rhombohedral K₃B₆O₁₀Br [R3m, no. 160], interstitial Br (Brᵢ) by r2SCAN with HSE06 band edges → emission width at 300 K (electron capture at charge 0) 0.76 eV
tetragonal InTaO₄ [I4₁md, no. 109] by r²SCAN → shear modulus 82.6 GPa, Young's modulus 219 GPa, Poisson ratio 0.33, density 8.09 g/cm³, hydrostatic bulk modulus 210 GPa, universal anisotropy index 2.7; vs observed: InTaO4 (P2/c): bulk modulus = 179 GPa (powder, X-ray diffraction under pressure)
orthorhombic Pb₃ZrTi₂O₉ [Pmm2, no. 25], Bi-on-Pb substitution (Bi_Pb), Wyck. 1a, frac. coords. 0 0 0, most defect-favoring growth limit by r2SCAN with HSE06 band edges (remark: further charges may be stable) → formation energy with Fermi level at valence band top (charge +1) -1.84 eV
coesite (SiO₂), conduction-band electrons by r2SCAN + spin-orbit coupling → Seebeck coefficient at 900 K (doping 1e+18 per cm³) -541 μV/K, Seebeck coefficient at 900 K (doping 1e+19 per cm³) -344 μV/K, Seebeck coefficient at 900 K (doping 1e+20 per cm³) -161 μV/K
orthorhombic MgNiGa₄ [Cmcm, no. 63] by r²SCAN → interband ε2 (3 eV) 17, interband ε2 (5 eV) 5.9
Zr2PdZn [P4/mmm] by r²SCAN → mean Bader charge (Zr) 1.29 e, mean Bader charge (Pd) -1.56 e, mean Bader charge (Zn) -1.03 e
tetragonal CdPdAu₆ [I4/mmm, no. 139], under 2 GPa by HSE (remark: doubtful) → density of states within about 0.2 eV of the Fermi level 0.277 states/eV per atom
CsInVCl6 [P312] by r2SCAN+U+rVV10 → volume 32 Å³/atom
orthorhombic Y₂NbRu₃ [Cmmm, no. 65] by r²SCAN → permittivity at 633 nm (ε1) 3.8, permittivity at 633 nm (ε2) 22
CdGeN2 [I-42d] by r²SCAN → energy of formation -0.1 eV/atom
CrTi2N3 [Immm] by r²SCAN → shear modulus 187 GPa, Young's modulus 457 GPa
hexagonal YCu₂Sb [P6₃/mmc, no. 194] by MS0 → calculated band gap 0.0 eV